Simulation summary

crystal  space group  case  measured  method  remark  result
Ca2 Cl6 Li1 Tl1  R3  -  -  r2SCAN+rVV10  -  electron density of states mass 1.1 m_e; effective density of conduction states at 300 K 2.8e+19 per cm³; distance to the next conduction band 1.16 eV; hole mass 4.0 m_e; hole density of states mass 6.9 m_e; effective density of valence states at 300 K 4.6e+20 per cm³
CsClO2  Cmcm  -  -  r²SCAN  -  mean Bader basin volume (Cs) 36.6 Å³; mean Bader basin volume (Cl) 22.3 Å³; mean Bader basin volume (O) 16.8 Å³
orthorhombic perovskite CaCrO3  -  -  ordered moment = 1.38 μB (orthorhombic GdFeO3-type perovskite, powder, for Cr, 1.8 K, zero-field muon spin rotation)  r2SCAN+U  -  largest atomic moment 1.63 μB; magnetisation 0.00 T; lead of parallel spins over the best other order -16 meV per magnetic atom
fluorite-type PtAl2  Fm-3m  -  -  r²SCAN  -  states at the Fermi level 0.38 per eV per atom
Na1 Pd4 Zn8  I4/mmm  -  -  r²SCAN  -  formation energy -0.37 eV/atom
Cr1 F4 Pb1  C2/m  -  -  optPBE-vdW  -  magnetic moment 0.67 μB/atom
O13 V7  P1  -  -  HSE06  -  theoretical least direct gap 1.26 eV
Pt3Au2Cu  P-3m1  -1% uniaxial strain along [1-100]  -  EAM (force field)  without LO-TO splitting  highest zone-center phonon 229 cm-1